Task: estimate the r2SCAN+rVV10 result for MnSeS [R3m] (at 600 K).
Answer: third- to second-order force ratio F$_{3}$/F$_{2}$ in percent at classical thermal displacements 26, percentage of the inverse lifetime of heat-carrying phonons due to four-phonon collisions 14 and percentage contribution of tunneling to thermal conductivity 0.00

Q: What does r2SCAN+U give for NaMn$_{3}$O$_{8}$ [No. 12]?
A: The magnetization is 0.47 T and the spin polarization ratio at the Fermi level is 100 %.

Task: estimate the r²SCAN result for MgPd3Zn3 [R-3m].
Answer: palladium 4d occupation number per atom 9.6, centre of gravity of the occupied Pd 4d states with respect to the Fermi energy -3.41 eV, zinc 3d occupation number per atom 10 and centre of gravity of the occupied Zn 3d states with respect to the Fermi energy -7.39 eV

Task: estimate the r2SCAN+rVV10 result for amorphous 56.5SiO$_{2}$·30.5MgO·13Y$_{2}$O$_{3}$ (remark: a learned potential made the glass).
Answer: clamped-ion relative permittivity 2.83 and static dielectric constant 9.30

Task: estimate the r²SCAN result for K$_{2}$Sc$_{2}$B$_{2}$TeO$_{10}$ [No. 14].
Answer: net magnetization 0.00 Bohr magnetons per atom

Q: What does r2SCAN+rVV10 give for Sr$_{2}$InAs$_{2}$ [No. 36]?
A: The bare intraband plasma frequency ħω_p is 1.94 eV, the lowest of the three principal unscreened plasma energies is 1.03 eV, the lowest bulk plasmon energy is 12.22 eV, the percentage of solar radiation absorbed by an opaque slab is 67 %, the visible light transmittance of a 10 nm film is 50 % and the width of the photon-energy range with hyperbolic dispersion is 0.39 eV.

Task: estimate the GGA-PBEsol result for FePd$_{3}$Pt$_{5}$ [No. 44] (treated as non-magnetic).
Answer: electronic DOS in a window of about ±0.4 eV centered on the Fermi energy 1.768 states/eV per atom and total energy with respect to the ferromagnetically initialised solution 1329 meV per Fe atom

Q: What does r²SCAN give for Ba2Ag5SbSe5S [Cm]?
A: The enthalpy of formation is -0.82 eV atom⁻¹.

Q: What does DFT-LDA give for Zr2PdPt3Al2 [P3m1] (on the lattice of Zr2PdNi3Al2)?
A: The electronic DOS in a window of about ±0.2 eV centered on the Fermi energy is 0.544 states/eV per atom.

Task: estimate the r²SCAN result for Na$_{6}$AgF$_{12}$ [No. 148].
Answer: density of electronic states at ε$_{F}$ 0.13 per eV per atom

Q: What does r2SCAN+rVV10 with HSE06 band edges give for Fm-3m MgSe(100) on Pnma Ca2Ge(001)?
A: The valence band step from Ca$_{2}$Ge to MgSe is -2.14 eV and the conduction band step from Ca$_{2}$Ge to MgSe is -0.29 eV.

Q: What does HSE give for KFeInF6 [C2/c]?
A: The calculated minimum vertical gap between the valence and conduction bands is 2.93 eV.

Q: What does r2SCAN+U give for BaNi$_{2}$(AsO$_{4}$)$_{2}$ [No. 148] (calculated at 600 K)?
A: The median speed of heat-carrying phonons along the highest-κ direction is 2.1 km/s and the median lifetime of heat-carrying phonons along the direction of highest thermal conductivity is 2.5 ps.

Q: What does r2SCAN+rVV10 give for BiInSe$_{3}$ [No. 36] (remark: without LO-TO splitting)?
A: The highest phonon wavenumber at q = 0 (without LO–TO splitting) is 203 cm^-1.

Q: What does HSE give for KICl4 [I4/mcm]?
A: The calculated band gap is 3.43 eV.

Q: What does r²SCAN give for Zr$_{10}$Zn$_{3}$Bi$_{3}$ [No. 189]?
A: The interband imaginary permittivity ε″ at 3 eV is 11 and the interband imaginary permittivity ε″ at 5 eV is 10.

Task: estimate the r²SCAN result for YSc$_{3}$Rh$_{4}$ [No. 166] (remark: metallic, and in good metals electrons carry most of the heat).
Answer: ratio of bulk to shear moduli (K/G) 2.74, longitudinal wave velocity 5.23 km/s, transverse sound velocity 2.59 km/s, v$_{m}$ 2.91 km/s, T$_{D}$ 334 K and amorphous limit of the lattice thermal conductivity 0.86 W m⁻¹ K⁻¹

Task: estimate the PET-MAD-S 1.6 (machine-learned potential) result for MgIn$_{2}$S$_{4}$ [No. 82].
Answer: volume 25.5 Å^3/atom
Experiment gives MgIn2S4 (Fd-3m) a volume of 21.80 Å³/atom (diffraction).

Q: What does r²SCAN give for CsSbO$_{2}$ [No. 15] (calculated at 300 K)?
A: The κ$_{ph}$ ∥ a is 1.2 W m⁻¹ K⁻¹, the κ$_{L}$,b is 0.57 W m⁻¹ K⁻¹ and the κ$_{lat}$ (c axis) is 2.4 W m⁻¹ K⁻¹.

Task: estimate the r²SCAN result for HfRuGa$_{2}$ [No. 11].
Answer: average Hf Bader charge 1.62 e, average Ru Bader charge -1.18 e and average Ga Bader charge -0.22 e

Task: estimate the r2SCAN+rVV10 result for AgReCl4 [P-1].
Answer: m$_{h}$* (8° from b) 1.8 m₀, m$_{h}$* at 21° from [1$\bar{1}$1] 4.2 m₀ and m$_{h}$* at 20° from [10$\bar{1}$] 6.4 m₀

Q: What does r2SCAN with HSE06 band edges give for the hydrogen interstitial (H$_{i}$) in LiBa$_{2}$ReN$_{4}$ [No. 11] (growth conditions giving the lowest defect formation energy) (remark: further charges may be stable)?
A: The formation energy at the VBM for charge state +1 is -0.95 eV and the formation energy at the VBM for charge state -1 is 3.64 eV.

Q: What does r²SCAN give for ordered YMg$_{0.75}$Cd$_{0.25}$ [No. 123]?
A: The lowest bulk plasmon energy is 11.73 eV, the quasi-static Q$_{LSPR}$ (−ε$_{1}$/ε$_{2}$) at 633 nm is 0.08, the percentage of solar radiation absorbed by an opaque slab is 46 % and the visible light transmittance of a 10 nm film is 29 %.

Q: What does GGA-PBEsol give for VW$_{2}$B$_{2}$ [No. 127]?
A: The lowest q = 0 optical phonon frequency ν$_{opt}$ (minus sign if imaginary) is 117.7 cm^-1, the e-ph resistivity at room temperature (I ∥ ab) is 16.19 uOhm cm, the phonon-limited resistivity along the c axis at room temperature is 36.21 uOhm cm, the dimensionless electron–phonon coupling λ$_{el}$-ph is 0.417 and the electron mean free path at room temperature is 5.990 nm.

Task: estimate the r²SCAN result for CuSeO3 [P21/m] (on the lattice of AgSeO3).
Answer: calculated band gap 0.00 eV
As measured, unstrained CuSeO3 (phase not stated) has a band gap of 3.9 eV.

Task: estimate the r2SCAN with HSE06 band edges result for Rb vacancy in RbSmO2 [R-3m] (remark: further charges may be stable).
Answer: emission bandwidth at room temperature for electron capture by a center of charge 0 0.57 eV

Q: What does r²SCAN give for Ca3Ag2Al [P4/mmm]?
A: The modulus of rigidity (G) is 21.9 GPa, the Young modulus is 55.7 GPa, the Poisson's ratio is 0.27, the ρ is 3.98 g/cm3, the bulk modulus of elasticity is 40.2 GPa and the Ranganathan–Ostoja-Starzewski anisotropy index is 0.72.

Task: estimate the r2SCAN with HSE06 band edges result for V2AlC on AlGaN2(000-1) (remark: this method failed its lab check).
Answer: n-type SBH 1.31 eV and p-type SBH 2.87 eV

Q: What does DFT-LDA give for AlB2-type CrB$_{2}$ [No. 191]?
A: The volume is 7.2 Å^3/atom.
As measured, CrB2 (P6/mmm) has a volume of 7.82 Å³/atom (diffraction).

Task: estimate the TASK result for AuCuF$_{6}$(010) surface [No. 14] (t$_{film}$ = 5.5 Å).
Answer: CBM depth below vacuum 8.69 eV

Q: What does r²SCAN give for Mg6CdMnGa8Al8O32 [P1] (remark: the magnetic order is undecided)?
A: The net magnetization is 0.09 Bohr magnetons per atom.

Task: estimate the HSE result for the (110) surface of RuNi2Cu2Al5 [P4/mmm] (6.3 Å film).
Answer: electron work function 4.74 eV